{"compound": "CsRbTeF4Br2", "space_group": "I-4m2", "method": "DFT (PBEsol)", "formation enthalpy [eV/atom]": -2.06}
{"compound": "tetragonal Fe4Rh3Ir9", "space_group": "P4/mmm", "method": "DFT (r2SCAN)", "formation enthalpy [eV/atom]": -0.07}
{"compound": "tetragonal Li2ZnSnTe4", "space_group": "I-4", "method": "r2SCAN+rVV10", "formation enthalpy [eV/atom]": -0.65}
{"compound": "monoclinic SbGaCl6", "space_group": "C2", "method": "rev-vdW-DF2", "formation enthalpy [eV/atom]": -1.09}
{"compound": "Hf2ZrCr3N6", "space_group": "P-62m", "method": "hybrid DFT (HSE06)", "remark": "doubtful: it includes the strain energy of another functional's geometry", "formation enthalpy [eV/atom]": -0.51}
{"compound": "tetragonal HfZr2Al", "space_group": "I4/mmm", "method": "rev-vdW-DF2", "formation enthalpy [eV/atom]": -0.26}
{"compound": "rhombohedral V3MnRu4", "space_group": "R-3m", "method": "DFT (r2SCAN)", "formation enthalpy [eV/atom]": -0.34}
{"compound": "trigonal La6Cu6O17", "space_group": "P312", "method": "DFT (r2SCAN)", "formation enthalpy [eV/atom]": -2.23}
{"compound": "monoclinic CuNiSe4", "space_group": "C2/m", "method": "DFT (r2SCAN)", "formation enthalpy [eV/atom]": -0.17}
{"compound": "tetragonal CrRh2Pd", "space_group": "P4/mmm", "method": "DFT (r2SCAN)", "formation enthalpy [eV/atom]": -0.09}
{"compound": "orthorhombic Ga3PAs2", "space_group": "Pmm2", "method": "DFT (PBEsol)", "formation enthalpy [eV/atom]": -0.34}
{"compound": "trigonal NbSn3S8", "space_group": "P-3m1", "method": "DFT (LDA)", "formation enthalpy [eV/atom]": -0.61}
{"compound": "KMo2(P2O7)2", "space_group": "P-1", "method": "r2SCAN+U", "formation enthalpy [eV/atom]": -2.42}
{"compound": "triclinic C16H8O3", "space_group": "P-1", "method": "r2SCAN+rVV10", "formation enthalpy [eV/atom]": -0.09}
{"compound": "hexagonal Ti5Ge3", "space_group": "P6_3/mcm", "measured": "formation enthalpy = -558.4 kJ/mol, or -0.7234 eV/atom (powder, 298 K, Knudsen effusion mass spectrometry)", "method": "MS2", "formation enthalpy [eV/atom]": -0.78}
{"compound": "CdSnP2 chalcopyrite", "measured": "formation enthalpy = -89.8 kJ/mol", "method": "r2SCAN+rVV10", "formation enthalpy [eV/atom]": -0.16}
{"compound": "orthorhombic La2PrScSe6", "space_group": "Pnnm", "system": "without spin polarization", "method": "DFT (r2SCAN)", "formation enthalpy [eV/atom]": -2.24}
{"compound": "orthorhombic Cs2KSnSb2", "space_group": "Ibam", "method": "r2SCAN+rVV10", "formation enthalpy [eV/atom]": -0.52}
{"compound": "trigonal AlInSi2S6", "space_group": "P312", "method": "r2SCAN+D3(BJ)", "formation enthalpy [eV/atom]": -0.88}
{"compound": "monoclinic ZnCrO4", "space_group": "P2/c", "method": "DFT (PBEsol)", "formation enthalpy [eV/atom]": -1.55}
{"compound": "triclinic SrAg2CoF8", "space_group": "P1", "method": "r2SCAN+U", "formation enthalpy [eV/atom]": -2.31}
{"compound": "orthorhombic Mn2Fe4PtNi5", "space_group": "Pmm2", "method": "DFT (PBEsol)", "formation enthalpy [eV/atom]": -0.02}
{"compound": "orthorhombic Zr2Co2Sn", "space_group": "Cmmm", "method": "DFT (r2SCAN)", "formation enthalpy [eV/atom]": -0.37}
{"compound": "Ba3CrO5", "space_group": "I4/mcm", "method": "r2SCAN+U", "formation enthalpy [eV/atom]": -2.80}